{"formula": "delta′-LiAl3", "sg": "Pm-3m", "xc": "PBE0", "isotropic shear modulus [GPa]": 40.9, "isotropic Young's modulus [GPa]": 102, "isotropic Poisson's ratio": 0.253, "elastic constant C11 [GPa]": 151, "elastic constant C12 [GPa]": 28.3, "elastic constant C13 [GPa]": 28.3}
{"formula": "pyrite iron(II) disulfide", "xc": "PBEsol", "isotropic shear modulus [GPa]": 153, "isotropic Young's modulus [GPa]": 360, "isotropic Poisson's ratio": 0.173, "elastic constant C11 [GPa]": 458, "elastic constant C12 [GPa]": 45.8, "elastic constant C13 [GPa]": 45.8, "experiment": "shear modulus 125.7 GPa (295 K, Voigt-Reuss-Hill average of measured elastic constants), Young's modulus 299.9 GPa (pyrite), Poisson's ratio 0.137 (pyrite), C11 381.8 GPa (pyrite, single crystal, 298 K), C12 31 GPa (pyrite, single crystal, 298 K)"}
{"formula": "chalcopyrite copper gallium telluride", "xc": "r2SCANh", "isotropic shear modulus [GPa]": 28.7, "isotropic Young's modulus [GPa]": 73.5, "isotropic Poisson's ratio": 0.279, "elastic constant C11 [GPa]": 80.2, "elastic constant C12 [GPa]": 42.3, "elastic constant C13 [GPa]": 43.2, "experiment": "Young's modulus 60.4 GPa (chalcopyrite, ultrasound)"}
{"formula": "hcp Zn", "sg": "P63/mmc", "xc": "LDA", "isotropic shear modulus [GPa]": 46.9, "isotropic Young's modulus [GPa]": 121, "isotropic Poisson's ratio": 0.293, "elastic constant C11 [GPa]": 211, "elastic constant C12 [GPa]": 64.4, "experiment": "shear modulus 40 GPa (hcp), Young's modulus 100 GPa (298 K), Poisson's ratio 0.25 (rolled), C11 163.68 GPa (hcp, single crystal, 295 K, adiabatic), C12 34.2 GPa (hcp, single crystal, 298 K)"}